With r²SCAN, we obtain for Sr2Fe3O3S2 (Pbam, orthorhombic) a field gradient Vzz (Sr) of 2.93 ×10²¹ V/m², a field gradient's asymmetry (Sr) of 0.54, a quadrupole coupling size (Sr) of 21.6 MHz, a highest NQR line (Sr) of 3.52 MHz, a field gradient Vzz (S) of 2.77 ×10²¹ V/m² and a field gradient's asymmetry (S) of 0.13.
With TM, we obtain for Au3Sn2 (Fdd2, orthorhombic) (remark: doubtful: it includes the strain energy of another functional's geometry) an energy of formation of -0.11 eV per atom.
Calculations on MnCoC2 (Amm2, orthorhombic) (at p = 6 GPa) with HSE06 yield an elastic Debye temperature of 682.9 K.
Calculations on RuO2 (P42/mnm) with r²SCAN yield a highest mode slope of 5.0 cm-1/GPa, a highest mode Gruneisen parameter of 1.85, a least Gruneisen parameter of modes from 50 cm-1 of -2.9 and a bulk modulus of 261 GPa. In the lab, it shows a bulk modulus of 270 GPa (single crystal, high-pressure single-crystal X-ray diffraction).
Calculations on CaMg2Au4Al (R-3m, rhombohedral) with r²SCAN yield a unscreened plasma energy of free electrons of 6.04 eV, a least unscreened plasma energy over polarisations of 5.65 eV, a plasmonic quality −ε1/ε2 at 633 nm of 0.76, a sunlight absorbed by an opaque piece of 26 % and a daylight through a 10 nm film of 23 %.
With r²SCAN, we obtain for Ba4Au (Pm-3m, cubic) a states at the Fermi level of 0.60 per eV per atom.
With r²SCAN, we obtain for In4Ga2AlP7 (R3m) a lattice constant a of 4.038 Å, a lattice constant c of 69.47 Å, a density of 4.279 g/cm³, a mean distance to the nearest neighbour of 2.428 Å, a shortest distance from P to its first shell of neighbours of 2.354 Å and a longest distance from P to its first shell of neighbours of 2.561 Å.
With r²SCAN+U, we obtain for Fe4As5O13 (P-1) a bulk over shear modulus of 1.65, a longitudinal sound speed of 4.51 km/s, a transverse sound speed of 2.61 km/s, a mean sound speed of 2.89 km/s, a Debye temperature of 360 K and a minimum lattice thermal conductivity of 0.94 W/(m K).
With r²SCAN, we obtain for Mn3NiIr4 (Pmmm, orthorhombic) a reflectance (450 nm) of 67 %, a reflectance (550 nm) of 64 %, a reflectance (633 nm) of 62 % and a reflectance (650 nm) of 62 %.
Calculations on CuTe on Ge(111) with r²SCAN with HSE06 band edges (remark: this method failed its lab check) yield an electron barrier of 0.24 eV and a hole barrier of 0.41 eV.
Calculations on BaPt2SnBi (P2_1/m, monoclinic) with r²SCAN+rVV10 yield a nearest neighbours (Pt–Sn) of 2.68 Å, a nearest neighbours (Pt–Bi) of 2.81 Å and a nearest neighbours (Ba–Pt) of 3.18 Å.
With r²SCAN, we obtain for MoNi6Cu (P4/mmm, tetragonal) an interband ε2 (0.5 eV) of 82, an interband ε2 (0.75 eV) of 89, an interband ε2 (1 eV) of 72, an interband ε2 (1.25 eV) of 73, an interband ε2 (1.5 eV) of 61 and an interband ε2 (2 eV) of 37.